Compound  Space group  System  Functional  Remark  Result  observed
Sr2Pd6InGe  C2/m, monoclinic  -  DFT-r2SCAN  -  elastic stiffness C44 31.7 GPa; elastic stiffness C55 27.1 GPa; elastic stiffness C66 34.5 GPa; elastic stiffness C15 -11.4 GPa; elastic stiffness C25 -19.0 GPa; elastic stiffness C35 -15.8 GPa  -
BaCrWO6  C2, monoclinic  -  r2SCAN+U shifted to the HSE06 gap  -  refractive index (589 nm, 16° from c) 2.01; index of refraction along b at a wavelength of 589 nm 2.22; n (λ = 589 nm, E at 18° to a) 2.31  -
Co8N  Fm-3m, cubic  double counting: fixed, bands: pbesol, kelvin: 600  PBEsol+DMFT at 600 K with a fixed double counting  -  magnetic-ion character at the poorer band edge in DMFT, set to 0 if gapless or if a wide band determines the gap 0.00 %  -
Pb2In2S3Po2  P-3m1, trigonal  +0.8% equibiaxial strain in (0001)  optB88-vdW  -  average DOS within approximately ±0.2 eV of the Fermi level 0.098 states/eV per atom  -
AlBAs2  R3m  +2% biaxial strain in the (0001) plane  DFT-PBEsol  -  εzz (z normal to the (0001) plane) -0.771 %  -
CuGe  P63/mmc, hexagonal  -  DFT-r2SCAN  -  Cu-3d N(EF) per eV per Cu atom 0.11; Ge-4s N(EF) per eV per Ge atom 0.084; Ge-4p N(EF) per eV per Ge atom 0.39  -
ordered In0.75Ga0.25P  P-43m, cubic  gallium monovacancy, growth conditions giving the lowest defect formation energy  r2SCAN with HSE06 band edges  -  defect formation energy ΔHD,q (q = -3, EF = EV) 5.98 eV  -
VO2Te  C2/m, monoclinic  -  r2SCAN+U  has imaginary modes; may be too low, without LO-TO splitting  highest phonon frequency ω_max 502 cm⁻¹  -
Rh4Pd  Immm, orthorhombic  -  DFT-r2SCAN  -  Rh-4d N(EF) per eV per Rh atom 1.41; Pd-4d N(EF) per eV per Pd atom 0.99  -
Ni2AuSn4  R-3m  -  DFT-r2SCAN  -  mean atomic volume 19.7 Å³ per atom  -
Ge/In0.0625Ga0.9375As0.875Sb0.125 heterojunction grown on GaAs(110)  -  -  HSE06 + spin-orbit coupling  -  valence band offset (first layer relative to the second layer) 0.334 eV; computed energy gap of the first layer 0.711 eV; computed energy gap of the second layer 0.991 eV  -
Rb2Nb2P2S11  P21/m, monoclinic  -  r2SCAN+rVV10  -  ΔE(VB1–VB2) 0.00 eV  -
Ba2Zn  -  (110) film, thickness ~12 Å, Sr replacing the outermost Ba atoms  DFT-HSE06  -  average DOS within approximately ±0.2 eV of the Fermi level 0.800 states/eV per atom  -
CuScTiS4  Imma, orthorhombic  -  DFT-r2SCAN  -  reflectivity for light of wavelength 450 nm 27 %; reflectivity for light of wavelength 550 nm 36 %; reflectivity for light of wavelength 633 nm 40 %; reflectivity for light of wavelength 650 nm 39 %  -
YBiO2Se  P21/m, monoclinic  -  r2SCAN shifted to the HSE06 gap  -  index of refraction along b at a wavelength of 589 nm 2.63; index of refraction at 589 nm approximately perpendicular to the bc-plane 2.65; refractive index (589 nm, 8° from c) 2.81  -
Sr2CuO2I  R-3m, rhombohedral  -  DFT (LDA)  -  mean atomic volume 22.3 Å³ per atom  -
WC-type TaN  -  electrons  HSE06 + spin-orbit coupling  -  max. power factor/τ (T = 300 K) 8.8 ×10¹⁰ W/(m K² s); max. power factor/τ (T = 600 K) 20 ×10¹⁰ W/(m K² s); max. power factor/τ (T = 900 K) 32 ×10¹⁰ W/(m K² s)  -
Hf4GaSb  P4/mcc, tetragonal  -  DFT-r2SCAN  -  N(EF) with SOC 0.40 per eV per atom  -
RbYO2  R-3m  +2.25% shear strain between [11-20] and [1-100]  SevenNet-0 (machine-learned potential)  -  strain-induced change in total energy 1.520 meV/atom; stress in shear 1.230 GPa  -
Mg2InPN4  Pmn21, orthorhombic  (110) surface, terminated by In over N, from the bulk band edges  DFT-r2SCAN  -  surface electron affinity (EA) 2.05 eV  -
SrGa2(P2O7)2  P-1, triclinic  -  DFT-r2SCAN  -  single-axis rms displacement u_rms (Sr, 0 K) 0.047 Å; single-axis rms displacement u_rms (Ga, 0 K) 0.037 Å; single-axis rms displacement u_rms (P, 0 K) 0.039 Å; single-axis rms displacement u_rms (O, 0 K) 0.056 Å  -
Au2SnS2  P21/c, monoclinic  (110) surface  DFT-r2SCAN  perhaps lowered by a distortion  surface energy γ 0.15 J m-2  -
ordered Sn0.5Si6.5Pb  P-42m, tetragonal  +2.4% equibiaxial strain in (001)  DFT-PBEsol  -  mean atomic volume 23.4 Å³ per atom  -
NaBeAs  P4/nmm  -  mBEEF  -  mean atomic volume 17.0 Å³ per atom  NaBeAs (P63/mmc): volume = 18.85 Å³/atom (diffraction)
HfTiNiSi3  Amm2  -  DFT-PBEsol  without LO-TO splitting  highest optical phonon frequency at Γ 407 cm⁻¹  -
Ca2IrPt3Sn4  P-4m2  193Ir Mössbauer spectrum  DFT-r2SCAN  -  Ir IS vs. Ir metal -0.93 mm/s  -
Fe5SbAs3  Imm2  +4.5% shear strain between [001] and [100]  PBEsol+DMFT  -  maximum long-time d-shell magnetic moment in the paramagnetic phase 1.411 μB; maximum short-time (τ = 0) d-shell moment 2.133 μB; quasiparticle mass renormalisation 2.476  -
c-In2O3  -  magnesium dopant on an indium site next to a nitrogen dopant on an oxygen site  DFT-HSE06  the host may rearrange around Mg_In–N_O(+4)  total magnetisation (charge state +4) 0 μB  -
BaMn3(PO4)3  Imma  (010) surface, ending in half a plane of O over half a plane of BaPO2, half a plane of O and MnO2, from the bulk band edges  DFT-r2SCAN  -  surface IP 5.47 eV  -
Zr6Ru5Cu  Immm, orthorhombic  -  DFT-r2SCAN  -  absorption cross section per unit volume of a small sphere in water from 400 to 700 nm 11 μm²/μm³; absorption cross section per unit volume of a small sphere in water from 700 to 1350 nm 4.8 μm²/μm³  -
CsThSe2F  P21/m, monoclinic  -  r2SCAN+rVV10  -  effective electron mass in the b direction 0.61 m_0; effective mass of electrons along the crystallographic c axis 1.1 m_0  -
In2AlSb3  I-4m2, tetragonal  -  HSE06 + spin-orbit coupling  -  relaxation-time-normalized electrical conductivity of the undoped crystal parallel to the a axis at 600 K 0.0023 ×10¹⁸ per Ω m s; relaxation-time-normalized electrical conductivity of the undoped crystal parallel to the a axis at 900 K 0.044 ×10¹⁸ per Ω m s; relaxation-time-normalized electrical conductivity of the undoped crystal parallel to the c axis at 600 K 0.0019 ×10¹⁸ per Ω m s; relaxation-time-normalized electrical conductivity of the undoped crystal parallel to the c axis at 900 K 0.036 ×10¹⁸ per Ω m s  -